PET-OMAD-S (machine-learned potential) run on orthorhombic AgAl3 (#65) finished: frequency of the lowest Γ-point optical mode (negative values denote imaginary frequencies) = 92.00 cm⁻¹, orientation-averaged linear thermal expansion coefficient α_L(300 K) = 19.15 ppm/K, Gruneisen gamma at 300 K = 2.143, isobaric heat capacity at 300 K = 96.76 J/(mol K), entropy at 298.15 K = 131.16 J/(mol K)
PBEsol run on hexagonal NbB2, at 6 GPa finished: frequency of the lowest Γ-point optical mode (negative values denote imaginary frequencies) = 450.6 cm⁻¹, orientation-averaged linear thermal expansion coefficient α_L(300 K) = 5.038 ppm/K, linear thermal expansion coefficient perpendicular to the c axis at 300 K = 2.717 ppm/K, α_c at 300 K = 9.681 ppm/K, Gruneisen gamma at 300 K = 1.651, isobaric heat capacity at 300 K = 48.48 J/(mol K) [lab value: NbB2 (P6/mmm) at ambient pressure: linear thermal expansion coefficient = 8 10⁻⁶/K, linear thermal expansion coefficient = 5.51 10⁻⁶/K (polycrystal, in the basal plane, 298 to 1023 K, high-temperature X-ray diffraction), linear thermal expansion coefficient = 8.5 10⁻⁶/K (powder, along c, 300 K, high-temperature X-ray diffraction); NbB2 (hexagonal, P6/mmm) at ambient pressure: heat capacity = 48 J/(mol K)]
PET-OMAD-S (machine-learned potential) run on AlB2-type YB2, at 4 GPa finished: entropy at 298.15 K = 44.55 J/(mol K)
PBEsol, quasi-harmonic to first order, at constant pressure, with the electrons' part, if any run on ThAu2Al2 (I4/mmm) finished: molar heat capacity C_p at 300 K using the PBEsol functional = 120.5 J/(mol K)
PBEsol run on CsCl-type SiRu finished: orientation-averaged linear thermal expansion coefficient α_L(300 K) = 8.014 ppm/K, Gruneisen gamma at 300 K = 2.251, isobaric heat capacity at 300 K = 44.80 J/(mol K), entropy at 298.15 K = 47.02 J/(mol K)
PBEsol, quasi-harmonic to first order, at constant pressure run on orthorhombic Lu2HfO4S (#36) finished: molar heat capacity C_p at 300 K using the PBEsol functional = 164.0 J/(mol K)
a learned potential, quasi-harmonic to first order, at constant pressure, on a structure that the potential relaxed and DFT didn't run on HoPd6Ge3 (P-6m2) finished: heat capacity at constant pressure at 300 K by a learned potential = 243 J/(mol K)
PBEsol run on diamond cubic Si finished: orientation-averaged linear thermal expansion coefficient α_L(300 K) = 2.252 ppm/K, Gruneisen gamma at 300 K = 0.384, isobaric heat capacity at 300 K = 19.98 J/(mol K), entropy at 298.15 K = 19.67 J/(mol K) [lab value: linear thermal expansion coefficient = 2.59 10⁻⁶/K (diamond, 300 K), Grüneisen parameter = 0.44 (single crystal, 300 K), heat capacity = 19.7 J/(mol K) (fcc, 293 K), standard entropy = 4.5 cal/(mol K) (cubic)]
PBEsol, harmonic run on orthorhombic La2CuAuGa4 (#38) finished: upper bound over lower bound of the lowest phononic bandgap from DFT-PBEsol (taken as 1 without a gap) = 1.07, PBEsol zero-point energy = 23.4 meV/atom, phonon entropy at 298 K calculated with the PBEsol functional = 324.8 J/(mol K), vibrational heat capacity at 298 K from PBEsol harmonic phonon calculations = 192.8 J/(mol K)
a learned potential, harmonic, at constant volume, on a structure that the potential relaxed and DFT didn't run on cubic LiScZn6 (#225) finished: lattice specific heat C_v at 298 K (harmonic phonons, ML potential) = 190.4 J/(mol K)
PET-OMat, harmonic (on a structure that the potential relaxed and DFT didn't) run on trigonal Na2UF6 (#147) finished: edge ratio ν_high/ν_low of the lowest-lying vibrational band gap predicted by an ML potential (1 for a gapless spectrum) = 1, zero-point vibrational energy (ZPVE) from a machine-learning interatomic potential = 39.4 meV/atom, S_vib (298 K, MLIP) = 262.8 J/(mol K), lattice specific heat C_v at 298 K (harmonic phonons, ML potential) = 202.5 J/(mol K)
PBEsol run on tetragonal CdSc2Se4 (#82) finished: frequency of the lowest Γ-point optical mode (negative values denote imaginary frequencies) = 47.69 cm⁻¹, orientation-averaged linear thermal expansion coefficient α_L(300 K) = 8.480 ppm/K, Gruneisen gamma at 300 K = 0.417, isobaric heat capacity at 300 K = 165.55 J/(mol K), entropy at 298.15 K = 287.00 J/(mol K)
a learned potential, harmonic, at constant volume, on a structure that the potential relaxed and DFT didn't run on YBC (C2/m) finished: lattice specific heat C_v at 298 K (harmonic phonons, ML potential) = 52.8 J/(mol K)
PBEsol, harmonic, at constant volume run on NP-LaPtSn, element: Sn finished: vibrational heat capacity at 298 K from PBEsol harmonic phonon calculations = 73.2 J/(mol K)
PBEsol run on rock-salt PbSe finished: orientation-averaged linear thermal expansion coefficient α_L(300 K) = 18.19 ppm/K, Gruneisen gamma at 300 K = 2.051, isobaric heat capacity at 300 K = 50.76 J/(mol K), entropy at 298.15 K = 100.42 J/(mol K) [lab value: linear thermal expansion coefficient = 19.5 10⁻⁶/K (298 K), Grüneisen parameter = 1.65 (NaCl type), heat capacity = 50.2 J/(mol K) (cubic, 298 K), standard entropy = 102.5 J/(mol K) (clausthalite, 298.15 K)]
a learned potential, quasi-harmonic to first order, at constant pressure, on a structure that the potential relaxed and DFT didn't run on hexagonal Zr5CuPb3 (#193) finished: heat capacity at constant pressure at 300 K by a learned potential = 219.6 J/(mol K)